Calculated properties

r²SCAN+rVV10 predicts that BaHI (P4/nmm) has a volume of 28 Å³/atom. Experimentally, it has a volume of 28.73 Å³/atom (diffraction).

DFT-PBEsol gives GaAlN2 (R3m) (P = 1.5 GPa) a lattice constant a of 3.130 Å, a lattice constant c of 15.33 Å, a density of 4.777 g/cm³, a mean distance to the nearest neighbour of 1.900 Å, a shortest distance from Al to its first shell of neighbours of 1.884 Å and a longest distance from Al to its first shell of neighbours of 1.903 Å.

DFT-r2SCAN predicts that Sr2ScO2(AsO4) (Cmc21) has a net magnetic moment of 0.0 μB/atom.

DFT-PBEsol predicts that CaAl6 (Pm-3m) has a lowest optical phonon at the zone centre (negative if imaginary) of -96.53 cm⁻¹.

rev-vdW-DF2 gives CrSBr (Pmmn) a formation energy of -0.9 eV/atom.

phonons alone in PBEsol, at 300 K predicts that PdPtSn2 (P-3m1) has a mean free path of electrons at 300 K of 12.4 nm.

r²SCAN, averaged at 300 K predicts that tetragonal perovskite SrSnO3 has a mean hole mass of 2.13 mₑ.

DFT-PBEsol predicts that In2Al5AsSb4P2 (Cm) has a hole mass (harmonic mean over directions) of 0.270 m_e.

r²SCAN+rVV10 predicts that TlScSb2O8 (Imm2) has a net magnetic moment of 0.0 μB/atom.

PBEsol on HSE06 bands + SOC gives rhombohedral Al4C3 an electron mobility at 300 K (mean over directions) of 250.2 cm²/(V s), an electron mobility at 300 K (in the basal plane) of 311.4 cm²/(V s), an electron mobility at 300 K (along c) of 127.7 cm²/(V s), an electron mobility at 300 K (in the strained plane, on average) of 311.4 cm²/(V s), an electron mobility at 300 K (normal to the strained plane) of 127.7 cm²/(V s) and a hole mobility at 300 K (mean over directions) of 22.58 cm²/(V s).

DFT-r2SCAN predicts that TaAl3 (I4/mmm) (in the HfAl3 lattice) has a computed band gap of 0.0 eV. Experimentally, unstrained TaAl3 (I4/mmm) has a band gap of 0 eV (metallic, no gap).

DFT-PBE gives HfZrCO (P4/mmm) a volume of 12 Å³/atom.